First-principles data

Task: estimate the r2SCAN+rVV10 result for C20H12ClO2PS (P-1).
Answer: formation energy -0.10 eV/atom

Task: estimate the r²SCAN result for Hf2TaGa2 (P4/mbm).
Answer: electrons per atom (filled shells, Ga 4p) 2.4 and band centre from the Fermi level (filled shells, Ga 4p) -2.54 eV

Task: estimate the HSE06 result for Sr6Pt(CN2)2N3 (P21212).
Answer: calculated band gap 1.05 eV

Task: estimate the GGA-PBEsol result for Ag5Li (Pmmm) (in the unit cell of Ag5Cu).
Answer: density of states within about 0.2 eV of the Fermi level 0.258 states/eV per atom

Q: What does r2SCAN+rVV10 give for SrGa2Te2Se2 (Cccm)?
A: The mean on site force constant (Sr) is 51 N/m, the mean on site force constant (Ga) is 141 N/m, the mean on site force constant (Te) is 106 N/m and the mean on site force constant (Se) is 105 N/m.

Q: What does r²SCAN give for ordered Zr0.75Ti0.25Rh (P4/mmm)?
A: The plasma frequency is 4.41 eV, the rms Fermi velocity is 3.19 ×10⁵ m/s, the resistivity times mean free path is 9.29 ×10⁻¹⁶ Ω m², the lowest plasma frequency is 4.20 eV, the highest plasma frequency is 4.52 eV and the resistivity times mean free path along best axis is 8.97 ×10⁻¹⁶ Ω m².

Q: What does r2SCAN+U give for TlUCl6 (C2/m)?
A: The field gradient Vzz (Tl) is 5.72 ×10²¹ V/m² and the field gradient's asymmetry (Tl) is 0.58.

Task: estimate the MACE-MPA-0 (machine-learned potential) result for ZrHfAlC (P-3m1).
Answer: volume 16.9 Å³/atom

Task: estimate the r²SCAN result for Zr8Co3Ni (P422).
Answer: volume 18.3 Å³/atom

Q: What does r²SCAN give for VCoPt2 (P4/mmm)?
A: The shear modulus is 126 GPa, the Young's modulus is 318 GPa, the Poisson ratio is 0.26, the density is 15.1 g/cm³, the hydrostatic bulk modulus is 218 GPa and the universal anisotropy index is 0.57.

Task: estimate the GGA-PBEsol result for CuCdAs (P63mc).
Answer: calculated band gap 0.00 eV

Q: What does PBEsol+DMFT give for HfTiO (P2/m) (1/1 superlattice)?
A: The largest lasting moment of a d shell in the paramagnet is 0.075 μB, the largest instantaneous moment of a d shell is 1.555 μB and the mass enhancement of the quasiparticles is 1.148.

Task: estimate the r2SCAN+rVV10 result for Na2ScGaI6 (R3).
Answer: formation energy -1.18 eV/atom

Task: estimate the r²SCAN result for MnPt2Au (I4/mmm).
Answer: sizes of spin moments (with spin-orbit coupling, Mn) 4.14 μB

Task: estimate the MACE-MPA-0 (machine-learned potential) result for La4Sn2O (I4/mmm).
Answer: lowest optical phonon at the zone centre (negative if imaginary) 43.08 cm⁻¹

Task: estimate the r²SCAN result for ScRh4Sn6 (I-42m).
Answer: interband ε2 (3 eV) 17 and interband ε2 (5 eV) 9.8

Task: estimate the r²SCAN result for Hf2ZnAl3 (P63/mmc).
Answer: absorption of a small sphere in water (400 to 700 nm) 11 μm²/μm³ and absorption of a small sphere in water (700 to 1350 nm) 4.1 μm²/μm³

Q: What does r²SCAN give for CuS (F-43m)?
A: The colour CIELAB (L*) is 90, the colour CIELAB (a*) is -5, the colour CIELAB (b*) is 66 and the colour CIELAB (C*) is 66.

Q: What does r²SCAN give for Rb2UO2Cl4·2H2O (P-1)?
A: The rms displacement at 298 K (Cl, a) is 0.240 Å, the rms displacement at 298 K (Cl, b) is 0.218 Å and the rms displacement at 298 K (Cl, c) is 0.180 Å.

Q: What does GFN1-xTB (tight binding) give for In3BN4 (P-43m) (at 6 GPa)?
A: The volume is 13.3 Å³/atom.

Task: estimate the r²SCAN result for Ca4Pd3Au (P4/mmm).
Answer: reflectance (450 nm) 54 %, reflectance (550 nm) 66 %, reflectance (633 nm) 74 % and reflectance (650 nm) 75 %

Task: estimate the r²SCAN result for LaInO3 (P63cm).
Answer: bulk modulus 140 GPa

Task: estimate the r²SCAN result for HfCu2 (P63/mmc) (non-spin-polarized).
Answer: density 11.65 g/cm³, cohesive energy 4.82 eV/atom and states at Fermi level 0.975 per eV per atom

Task: estimate the r2SCAN+rVV10 result for R-3c IrF3(01-12) on R-3c GaF3(01-12).
Answer: work of separation 2.26 J/m², shortest distance across 1.89 Å and interface dipole -0.588 eV

Q: What does r²SCAN give for FeCo2 (I4/mmm)?
A: The states at the Fermi level per eV per atom of its element (Fe 3d) is 0.57 and the states at the Fermi level per eV per atom of its element (Co 3d) is 0.59.

Task: estimate the PBE+U result for half-Heusler ZrCoSb.
Answer: isotropic shear modulus 78.6 GPa, isotropic Young's modulus 198 GPa, isotropic Poisson's ratio 0.259, elastic constant C11 267 GPa, elastic constant C12 71.8 GPa and elastic constant C13 71.8 GPa
When it is measured, the Young's modulus is 207 GPa (sound velocities).

Task: estimate the r²SCAN result for amorphous 55La2O3–31BaO–14HfO2 (mol%) (remark: a learned potential made the glass).
Answer: static dielectric constant 25.0

Task: estimate the r2SCAN+rVV10 result for K3SbSe3 (P213).
Answer: highest phonon frequency 227 cm-1, highest longitudinal phonon frequency at gamma 227 cm-1, mean phonon frequency 112 cm-1, Debye temperature of the mean phonon frequency 215 K, widest phonon gap 39 cm-1 and zero point energy 20.8 meV/atom

Q: What does GGA-PBEsol give for stannite-type CuMn2InSe4?
A: The volume is 23.5 Å³/atom.

Task: estimate the r2SCAN+rVV10 result for Ag2BeSnTe4 (I-42m) (T/K = 300).
Answer: lattice thermal conductivity within one 100 nm grain (a) 1.4 W/(m K), lattice thermal conductivity within one 100 nm grain (b) 1.4 W/(m K) and lattice thermal conductivity within one 100 nm grain (c) 0.88 W/(m K)

Q: What does r²SCAN give for K3Tl3PtO8 (R-3m)?
A: The electrons per atom (filled shells, Pt 5d) is 7.6, the band centre from the valence band top (filled shells, Pt 5d) is -3.41 eV, the electrons per atom (filled shells, O 2p) is 4.9 and the band centre from the valence band top (filled shells, O 2p) is -2.49 eV.

Task: estimate the r²SCAN result for BaReH9 (P63/mmc).
Answer: quadrupole coupling size (Re) 170 MHz and highest NQR line (Re) 50.9 MHz